{"compound": "Hf2CB", "space_group": "R-3m, no. 166", "system": "fixed Hf2CN cell", "method": "r²SCAN", "mean density of states in a window of roughly ±0.2 eV centred on EF [states/eV per atom]": 0.358, "Fermi velocity averaged over the Fermi surface [10⁵ m/s]": 6.680, "Drude ħω_p (rms average over x, y and z) [eV]": 6.460, "ab-plane unscreened plasma frequency [eV]": 6.809, "ħω_p,c [eV]": 5.699, "orientation-averaged ρλ product [10⁻¹⁶ Ω m²]": 8.776}
{"compound": "AlSb, doped with 10^20 cm⁻³ Zn, grown at 900 °C with anion share 0.67", "method": "r2SCAN", "log10 p (cm^-3)": 20.00, "acceptor ionization energy [eV]": 0.0334, "dopant supersaturation [eV]": -0.391}
{"compound": "TbTl9", "space_group": "Cmmm, no. 65", "method": "r²SCAN", "decomposition energy (negative if stable) [meV/atom]": 39, "D(EF) [per eV per atom]": 0.47}
{"compound": "elpasolite Cs2KInF6", "method": "r²SCAN", "electronic dielectric constant": 2.19, "minimum optical phonon frequency at q = 0 [cm^-1]": 31, "highest Γ-point phonon frequency including LO–TO splitting [cm^-1]": 502}
{"compound": "rocksalt tin(II) selenide", "space_group": "Fm-3m, no. 225", "method": "PBE", "ρ_calc [g/cc]": 5.91, "decomposition energy (negative if stable) [meV/atom]": -122, "atomisation energy per atom [eV atom⁻¹]": 3.33, "D(EF) [per eV per atom]": 0.01, "experimental value": "SnSe (Pnma): cohesive energy 619 kJ/mol (heats of formation); SnSe (orthorhombic distorted rock salt, Pnma): density 6.18 g/cm³ (300 K)"}
{"compound": "wurtzite boron monoarsenide", "space_group": "P6_3mc, no. 186", "method": "PBEsol", "transverse acoustic velocity vT in polycrystalline form [km s⁻¹]": 4.984, "Debye temperature ΘD from the average sound velocity [K]": 682.1, "experimental value": "BAs (F-43m): Debye temperature 668 K (single crystal, calorimetric, low-temperature heat capacity)"}
{"compound": "RhPtTi2", "space_group": "P4/mmm", "system": "on the lattice of RhPtAl2", "method": "PBE", "mean density of states in a window of roughly ±0.2 eV centred on EF [states/eV per atom]": 1.313, "Fermi velocity averaged over the Fermi surface [10⁵ m/s]": 3.380}
{"compound": "wurtzite beryllium monoxide", "system": "(0001) plane strained biaxially by -1%", "method": "PBEsol", "lattice parameter a [Å]": 2.668, "c [Å]": 4.392, "ρ_calc [g/cc]": 3.068, "average nearest-neighbor distance [Å]": 1.634, "smallest first-neighbour distance of oxygen [Å]": 1.634, "maximum first-shell bond length around oxygen [Å]": 1.652, "experimental value": "unstrained BeO (bromellite (zincite type), P63mc): a = 2.698, c = 4.377 Å (299 K, X-ray diffraction); unstrained BeO (wurtzite, P63mc): density 3.01 g/cm³ (X-ray density)"}
{"compound": "Ta2HfC3", "space_group": "I4/mmm", "method": "PBE", "ΔEf [eV atom⁻¹]": -0.78}
{"compound": "BiSbSeTe2", "space_group": "R3m, no. 160", "system": "nanosheet, layer number N = 1", "method": "PET-OMAD-S+D3(BJ) (machine-learned potential)", "cleavage energy [J m⁻²]": 0.70}
{"compound": "LiAuF2", "space_group": "P42/mcm", "method": "r²SCAN", "volume [Å³ per atom]": 15.2}
{"compound": "GeSi5N8", "space_group": "I-4", "system": "Al substituting for Si (site 2 of 2), 20% Al", "method": "r²SCAN", "lattice parameter a [Å]": 6.541, "c [Å]": 6.628, "average distance from the impurity site to the 4 nearest atoms [Å]": 1.855, "relative change in mean atomic volume [%]": 3.102}
{"compound": "ordered In0.5Al1.5O3", "space_group": "R32, no. 155", "method": "PBE", "ρ_calc [g/cc]": 4.95, "decomposition energy (negative if stable) [meV/atom]": 65, "atomisation energy per atom [eV atom⁻¹]": 5.69}
{"compound": "ordered W0.5Mo0.5O2", "system": "nanosheet", "method": "PBEsol", "conduction band minimum below the vacuum level [eV]": 5.38}
{"compound": "Ag3NbSe4", "space_group": "P-43m, no. 215", "system": "gap: HSE06, wavelength: 589, thickness: 500", "method": "r2SCAN+rVV10 with independent particles and HSE06's gap, where absorption reaches 1 per μm", "remark": "by direct transitions alone, 0.47 eV above the indirect gap", "optical absorption edge taken at α = 1 μm⁻¹ [eV]": 2.65}
{"compound": "InAl2PAs2", "space_group": "I-4m2, no. 119", "system": "(001) plane strained biaxially by +0.75%", "method": "PBEsol", "hole eff. mass (directional harmonic avg.) [m_0]": 0.200, "strain energy [meV/atom]": 0.796, "average in-plane stress (tensile positive) [GPa]": 0.729}
{"compound": "Heusler HfPd2Al", "system": "at a pressure of 16 GPa", "method": "PET-OMAD-S (machine-learned potential)", "remark": "without LO-TO splitting", "maximum zone-center phonon frequency (no LO-TO splitting) [cm^-1]": 284}
{"compound": "InGaTe2", "space_group": "R-3m", "system": "neutral Ga interstitial, 28-atom cell, from the pure elements", "method": "r²SCAN", "formation energy E_f [eV]": 1.02}
{"compound": "B4 magnesium selenide", "method": "GW (G₀W₀@PBE)", "computed direct band gap [eV]": 4.076, "experimental value": "MgSe (zincblende, F-43m): band gap 4.0 eV"}
{"compound": "ordered Ga0.25Al0.75N", "space_group": "I-42m, no. 121", "system": "(100) plane strained biaxially by -4.5%", "method": "PBEsol", "compression modulus [GPa]": 236}
{"compound": "Ba2LaVO6", "space_group": "Cmc2_1, no. 36", "method": "r²SCAN", "ρ_calc [g/cc]": 5.06, "decomposition energy (negative if stable) [meV/atom]": 39, "atomisation energy per atom [eV atom⁻¹]": 6.18}
{"compound": "ordered In0.5Al0.5P", "space_group": "P3m1, no. 156", "method": "PBEsol", "lattice parameter a [Å]": 4.000, "c [Å]": 6.585, "ρ_calc [g/cc]": 3.709, "average nearest-neighbor distance [Å]": 2.412}
{"compound": "W3S4Se2", "space_group": "Cm, no. 8", "system": "nanosheet, layer number N = 1", "method": "PBE+D3(BJ)", "remark": "doubtful", "conduction band minimum below the vacuum level [eV]": 3.35}
{"compound": "Sr4NiAu", "space_group": "Pmc2_1, no. 26", "method": "PBEsol", "magnetic moment per atom [μB per atom]": 0.00}
{"compound": "LuScNi4", "space_group": "F-43m", "method": "r²SCAN", "ρ_calc [g/cc]": 9.09, "decomposition energy (negative if stable) [meV/atom]": 2, "atomisation energy per atom [eV atom⁻¹]": 4.97, "D(EF) [per eV per atom]": 0.59}
{"compound": "antifluorite dirubidium sulfide", "space_group": "Fm-3m, no. 225", "system": "+2.4% (110) biaxial strain, out-of-plane dimension fixed", "method": "PBEsol", "strain energy [meV/atom]": 3.955, "average in-plane stress (tensile positive) [GPa]": 0.882}
{"compound": "Cu2GeTe3", "space_group": "Imm2", "method": "rev-vdW-DF2", "ρ_calc [g/cc]": 5.94, "decomposition energy (negative if stable) [meV/atom]": 21, "D(EF) [per eV per atom]": 0.20, "experimental value": "Cu2GeTe3 (ZnS type): density 6.11 g/cm³ (X-ray)"}
{"compound": "Li2TaNbO6", "space_group": "R3, no. 146", "method": "r²SCAN", "Debye temperature ΘD from the average sound velocity [K]": 545.5}
{"compound": "cadmium diiodide", "space_group": "P4_2/nmc, no. 137", "method": "r2SCAN+rVV10", "computed min. direct gap [eV]": 2.57, "experimental value": "CdI2 (P63mc): smallest direct gap 3.8 eV (at an unstated temperature, by optical reflectivity, on a single crystal)"}
{"compound": "Ga2ScN3", "space_group": "I-4m2, no. 119", "system": "fixed Ga2AlN3 cell", "method": "optB88-vdW", "CBM effective mass [m_0]": 0.27}
{"compound": "CaNiC2N2", "space_group": "Cm, no. 8", "method": "the learned potential PET-OMATPES, at its own relaxed structure and not DFT's", "equilibrium volume predicted by a machine-learned interatomic potential [Å³ per atom]": 16.74, "formation energy ΔEf with structures relaxed and evaluated by a machine-learned interatomic potential [eV atom⁻¹]": -0.321, "energy relative to competing phases from a machine-learning potential at its own optimized geometries [meV/atom]": 350}
{"compound": "Ta2Nb4C3N3", "space_group": "Pm", "system": "1 + 1 superlattice", "method": "PBE", "volume [Å³ per atom]": 11.2}